C12H20AuN3Se (P-1, #2); r2SCAN+rVV10; energy above hull 143 meV/atom; cohesive energy 4.40 eV/atom; density 2.27 g/cm³; formation energy with spin-orbit coupling -0.074 eV/atom
monazite-type BiPO4 (P21/c, #14); DFT (r2SCAN); mean phonon frequency (Bi) 90 cm-1; mean phonon frequency (P) 627 cm-1; mean phonon frequency (O) 484 cm-1
Ca3VN3 (Cmcm, #63); DFT (r2SCAN); density 3.20 g/cm³; energy above competing phases -38 meV/atom; cohesive energy 4.88 eV/atom
RbNaHfF6 (P-31c, #163); DFT (r2SCAN); shear modulus 9.4 GPa; Young's modulus 24.7 GPa; Poisson ratio 0.31; density 3.90 g/cm³; hydrostatic bulk modulus 20.6 GPa; universal anisotropy index 1.3
Sc4C2Se (Cmcm); DFT (r2SCAN); magnetic moment 0.0 μB per atom
AlScIrPt (F-43m, #216); hybrid DFT (HSE06); computed band gap 0.0 eV
InGa2AlBi2Sb2 (R3m, #160); DFT (r2SCAN); formation energy -0.1 eV per atom
B19 MoRh (Pmma); DFT (LDA); volume 14 Å³ per atom
SnSb11 (P3m1); r2SCAN+rVV10; resistivity times mean free path along worst axis 49.5 ×10⁻¹⁶ Ω m²
Mo5N6 (P63/mcm, #193); DFT (r2SCAN); nearest neighbours (Mo–N) 2.10 Å
Ta2NbCN2 (Ama2); DFT (PBEsol); lowest optical phonon at the zone centre (negative if imaginary) 133.2 cm⁻¹; electron-phonon coupling constant λ 0.322; electrons' mean free path at 300 K 9.073 nm
SrRuO3 (I4/mcm), +1% biaxial strain in the (110) plane, other dimensions held; PET-OMat-S (machine-learned potential); energy relative to the unstrained cell 2.907 meV/atom; mean in-plane stress, positive in tension 3.667 GPa
Na3NpSb2Se6 (C2/m, #12); r2SCAN+rVV10 shifted to the HSE06 gap; computed onset above band gap 0.34 eV; onset of direct absorption at 10 per μm 3.02 eV; direct absorption at 589 nm 0.12 per μm; efficiency of an ideal solar cell 0.5 μm thick by direct absorption 14.7 %
Li3RaP2 (C2/m); DFT (r2SCAN); electron density of states mass 1.6 m_e; effective density of conduction states at 300 K 4.9e+19 per cm³; distance to the next conduction band 0.84 eV; hole mass 0.81 m_e; hole density of states mass 1.8 m_e; effective density of valence states at 300 K 5.8e+19 per cm³
HfSeS (C2/m, #12); r2SCAN+rVV10; formation energy -1.7 eV per atom
MgZnO2 (R-3m), neutral O vacancy, O-rich; DFT (r2SCAN); unrelaxed formation energy 5.98 eV; change of net moment 0.0 μB
Ti2CrNiRh2Al2 (P-4m2, #115); DFT (r2SCAN); interband ε2 (0.5 eV) 34; interband ε2 (0.75 eV) 34; interband ε2 (1 eV) 24; interband ε2 (1.25 eV) 22; interband ε2 (1.5 eV) 21; interband ε2 (2 eV) 23
SrAlGa4 (P6/mmm, #191); AM05; formation energy -0.3 eV per atom
Sr2Sb2O7 (Imma); DFT (r2SCAN); bulk modulus 149 GPa
FeMoO4 (P-1, #2); r2SCAN+U (remark: not an altermagnet); spin polarisation of a current along its best direction 0.00 %; largest altermagnetic splitting 0.00 eV; mean altermagnetic splitting 0.000 eV
(001) chalcopyrite InGaSb2 surface, outermost layer a half-occupied layer of Sb, subsurface InGa, from the bulk band edges; r2SCAN+rVV10; surface ionization energy 4.7 eV
BaAgF6 (P-1, #2); DFT (r2SCAN); field gradient Vzz (Ag) -17.9 ×10²¹ V/m²; field gradient's asymmetry (Ag) 0.07; field gradient Vzz (Ba) -7.33 ×10²¹ V/m²; field gradient's asymmetry (Ba) 0.50; quadrupole coupling size (Ba) 41.8 MHz; highest NQR line (Ba) 21.8 MHz
SrTiO3 (Imma, #74), hole carriers; r2SCAN + SOC; highest power factor over relaxation time (300 K) 37 ×10¹⁰ W/(m K² s); highest power factor over relaxation time (600 K) 69 ×10¹⁰ W/(m K² s); highest power factor over relaxation time (900 K) 90 ×10¹⁰ W/(m K² s)
TlSe-type TlInS2; r2SCAN+rVV10 shifted to the HSE06 gap; refractive index at long wavelengths 2.70; electronic permittivity 7.27; refractive index at 589 nm 2.95; birefringence at long wavelengths 0.141; birefringence at 589 nm 0.117; onset of direct absorption at 1 per μm 2.78 eV; vs experiment: TlInS2 (C2/c): refractive index 2.58 (at 1100 nm, in the basal plane, 300 K, reflection and transmission), electronic permittivity 6.55 (in the basal plane, 300 K, Wemple-DiDomenico fit to the visible and near-infrared index)